First-principles data

formula & space group & system & theory & result & observed \\
\hline
Rb3CrO4 & P21 & - & r2SCAN+U & volumetric mass density 3.87 g cm⁻³; decomposition energy ΔE$_{d}$ (compound minus competing phases) 16 meV/atom & - \\
Ba$_{2}$IN & R-3m, No. 166 & - & r2SCAN+rVV10 & volumetric mass density 5.52 g cm⁻³; cohesive energy per atom 3.99 eV per atom & - \\
Ca$_{2}$Hf$_{5}$O$_{12}$ & P1, No. 1 & no spin & DFT (PBE) & volumetric mass density 8.01 g cm⁻³; cohesive energy per atom 7.24 eV per atom & - \\
PtSSi & P2$_{1}$/c, No. 14 & - & r2SCAN meta-GGA & volumetric mass density 8.40 g cm⁻³; decomposition energy ΔE$_{d}$ (compound minus competing phases) 17 meV/atom; cohesive energy per atom 5.25 eV per atom & - \\
Cs$_{3}$F$_{7}$Pb$_{2}$ & Pnma, No. 62 & - & r2SCAN meta-GGA & volumetric mass density 5.54 g cm⁻³; decomposition energy ΔE$_{d}$ (compound minus competing phases) 3 meV/atom; cohesive energy per atom 3.88 eV per atom & - \\
CuLi$_{2}$Si & F-43m, No. 216 & - & DFT (PBE) & volumetric mass density 3.52 g cm⁻³; decomposition energy ΔE$_{d}$ (compound minus competing phases) -25 meV/atom; cohesive energy per atom 3.11 eV per atom; DOS at the Fermi level 0.26 per eV per atom & - \\
CN$_{2}$OS$_{2}$ & P-1, No. 2 & - & r2SCAN+D4 & volumetric mass density 1.99 g cm⁻³; decomposition energy ΔE$_{d}$ (compound minus competing phases) 383 meV/atom & - \\
Ga2GeTe & P-4m2 & - & r2SCAN meta-GGA & volumetric mass density 5.33 g cm⁻³; decomposition energy ΔE$_{d}$ (compound minus competing phases) 11 meV/atom; cohesive energy per atom 3.18 eV per atom & - \\
IrMnP & Pnma, No. 62 & - & DFT (PBE) & volumetric mass density 11.41 g cm⁻³; decomposition energy ΔE$_{d}$ (compound minus competing phases) 77 meV/atom; cohesive energy per atom 5.36 eV per atom; DOS at the Fermi level 0.26 per eV per atom & - \\
UNi2B2 & Pmma & - & r2SCAN meta-GGA & volumetric mass density 10.95 g cm⁻³; cohesive energy per atom 5.79 eV per atom; DOS at the Fermi level 0.594 per eV per atom & - \\
rock-salt lanthanum monosulfide & Fm-3m, No. 225 & +2% biaxial strain in the (001) plane & DFT (PBEsol) & volumetric mass density 5.601 g cm⁻³; average nearest-neighbor distance 2.891 Å; shortest bond length from S to its first coordination sphere 2.891 Å; longest S bond length in the first coordination shell 2.961 Å; relative change in the (001) interplanar spacing -0.416 % & unstrained LaS (cubic, Fm-3m): density = 5.75 g/cm³ \\
CaC$_{2}$ (calcium carbide) & Cmc2$_{1}$, No. 36 & - & r2SCAN meta-GGA & volumetric mass density 2.19 g cm⁻³; cohesive energy per atom 5.89 eV per atom & CaC2 (I4/mmm): density = 2.22 g/cm³ (specific gravity) \\
F$_{12}$Li$_{2}$Mo$_{3}$ & P2$_{1}$/c, No. 14 & - & r2SCAN+U & volumetric mass density 4.02 g cm⁻³ & - \\
CuS$_{4}$ScZn$_{2}$ & R3m, No. 160 & - & r2SCAN meta-GGA & volumetric mass density 3.96 g cm⁻³; decomposition energy ΔE$_{d}$ (compound minus competing phases) 84 meV/atom; cohesive energy per atom 3.99 eV per atom & - \\
Sb3AsO2S4 & P21 & - & r2SCAN+D4 & volumetric mass density 4.71 g cm⁻³; decomposition energy ΔE$_{d}$ (compound minus competing phases) 39 meV/atom & - \\
SmAgPb & P63mc & - & r2SCAN meta-GGA & volumetric mass density 10.07 g cm⁻³; decomposition energy ΔE$_{d}$ (compound minus competing phases) -73 meV/atom; DOS at the Fermi level 0.13 per eV per atom & - \\
Mo$_{6}$NaS$_{6}$Se$_{2}$ & R-3, No. 148 & - & r2SCAN meta-GGA & volumetric mass density 5.40 g cm⁻³; decomposition energy ΔE$_{d}$ (compound minus competing phases) 36 meV/atom; cohesive energy per atom 4.66 eV per atom; DOS at the Fermi level 0.54 per eV per atom & - \\
MoNaO$_{2}$ & C2/m, No. 12 & - & r2SCAN meta-GGA & volumetric mass density 5.62 g cm⁻³; decomposition energy ΔE$_{d}$ (compound minus competing phases) 133 meV/atom; cohesive energy per atom 4.92 eV per atom & - \\
La$_{2}$MgO$_{6}$Tc & P2$_{1}$/c, No. 14 & - & r2SCAN meta-GGA & volumetric mass density 6.57 g cm⁻³; decomposition energy ΔE$_{d}$ (compound minus competing phases) -55 meV/atom; cohesive energy per atom 6.34 eV per atom & - \\
B$_{3}$CrS$_{6}$ & P6$_{3}$/m, No. 176 & - & r2SCAN meta-GGA & volumetric mass density 2.33 g cm⁻³; decomposition energy ΔE$_{d}$ (compound minus competing phases) 26 meV/atom; cohesive energy per atom 4.58 eV per atom & - \\
BaSn$_{5}$ & P6/mmm, No. 191 & - & DFT (PBEsol) & volumetric mass density 6.99 g cm⁻³; DOS at the Fermi level 0.46 per eV per atom & - \\
Br$_{6}$CrLiMn & R3, No. 146 & - & r2SCAN meta-GGA & volumetric mass density 4.29 g cm⁻³; decomposition energy ΔE$_{d}$ (compound minus competing phases) 66 meV/atom; cohesive energy per atom 3.03 eV per atom & - \\
ScCrF5 & C2/c & - & r2SCAN+U+rVV10 & volumetric mass density 3.41 g cm⁻³; decomposition energy ΔE$_{d}$ (compound minus competing phases) 32 meV/atom & - \\
H$_{2}$Na$_{2}$Ni$_{3}$O$_{10}$P$_{2}$ & C2/m, No. 12 & - & r2SCAN+U & volumetric mass density 3.82 g cm⁻³; decomposition energy ΔE$_{d}$ (compound minus competing phases) -16 meV/atom & - \\
LaZn2In2 & I4/mmm & - & r2SCAN meta-GGA & volumetric mass density 7.35 g cm⁻³; DOS at the Fermi level 0.29 per eV per atom & - \\
Co3 Cr1 Cu1 Pt1 S8 & No. 8 & - & r2SCAN meta-GGA & volumetric mass density 5.43 g cm⁻³; decomposition energy ΔE$_{d}$ (compound minus competing phases) 21 meV/atom; cohesive energy per atom 4.24 eV per atom & - \\
CuGaSe$_{4}$Si & I-4, No. 82 & - & r2SCAN+rVV10 & volumetric mass density 4.97 g cm⁻³; decomposition energy ΔE$_{d}$ (compound minus competing phases) 0 meV/atom; cohesive energy per atom 3.79 eV per atom & CuGaSe4Si (tetragonal): density = 4.74 g/cm³ \\
B$_{6}$Co$_{2}$Sm$_{4}$Th & R-3m, No. 166 & - & r2SCAN meta-GGA & volumetric mass density 8.37 g cm⁻³; decomposition energy ΔE$_{d}$ (compound minus competing phases) 11 meV/atom; DOS at the Fermi level 0.34 per eV per atom & - \\
GeO$_{6}$Si$_{2}$ & C2, No. 5 & - & r2SCAN meta-GGA & volumetric mass density 3.21 g cm⁻³; decomposition energy ΔE$_{d}$ (compound minus competing phases) 25 meV/atom; cohesive energy per atom 5.96 eV per atom & - \\
SrReO3 & Pnma & - & r2SCAN meta-GGA & volumetric mass density 8.40 g cm⁻³; cohesive energy per atom 5.78 eV per atom & - \\
HSb$_{2}$V$_{4}$ & I4/mmm, No. 139 & - & r2SCAN meta-GGA & volumetric mass density 6.75 g cm⁻³; decomposition energy ΔE$_{d}$ (compound minus competing phases) -7 meV/atom; cohesive energy per atom 4.02 eV per atom; DOS at the Fermi level 0.31 per eV per atom & - \\
Ba$_{2}$InNbO$_{6}$ (barium indium niobate) & Fm-3m, No. 225 & - & r2SCAN meta-GGA & volumetric mass density 6.692 g cm⁻³; average nearest-neighbor distance 2.198 Å; lattice parameter along the a axis 8.311 Å; mean bond length between the Nb site and its 6 nearest neighbours 1.991 Å & a = 8.282 Å (diffraction) \\